Experimental results

Gd3Sc2Ga3O12 (garnet, Ia-3d, Z = 8) | experimental | cell volume 1980 Å³
WO3 (tetragonal, P4/nmm, Z = 2, 1043 K, high-temperature X-ray powder diffraction) | experimental | cell volume 108 Å³
Pr2Ru2O7 (Fd-3m, 88 atoms per cell, neutron diffraction) | experimental | cell volume 1120 Å³
Ho5Sb3 (D8_8, P63/mcm, Z = 2) | experimental | cell volume 423 Å³
Ti (P63/mmc, 2 atoms per cell, polycrystal, 300 K, X-ray diffraction) | experimental | cell volume 35 Å³
Mg2Si (anti-fluorite, Fm-3m, 12 atoms per cell, 298 K) | experimental | cell volume 256 Å³
Mg3As2 (D5_3, Ia-3, 80 atoms per cell) | experimental | cell volume 1890 Å³
PrCo2B2 (I4/mmm, 10 atoms per cell) | experimental | cell volume 129 Å³
NaAlSe2 (I4/mcm, 16 atoms per cell, diffraction cell quoted from ICSD 44704) | experimental | cell volume 371 Å³
Ba2MnSi2ClO7 (P4bm, Z = 2, 300 K, diffraction) | experimental | cell volume 390 Å³
PuSe (NaCl type, Fm-3m, 8 atoms per cell, 298 K) | experimental | cell volume 194 Å³
Co21V2B6 (Cr23C6 type (tau), Fm-3m, 116 atoms per cell) | experimental | cell volume 1150 Å³
Lu (hexagonal, P63/mmc, 2 atoms per cell) | experimental | cell volume 59 Å³
Tl4CdI6 (Tl4HgBr6 type, P4/mnc, 22 atoms per cell) | experimental | cell volume 817 Å³
C6H5O (P21/c, Z = 8, 270 K, diffraction) | experimental | cell volume 921 Å³
CoS2 (cattierite, Pa-3, 12 atoms per cell, natural mineral, minor Ni and Fe) | experimental | cell volume 168 Å³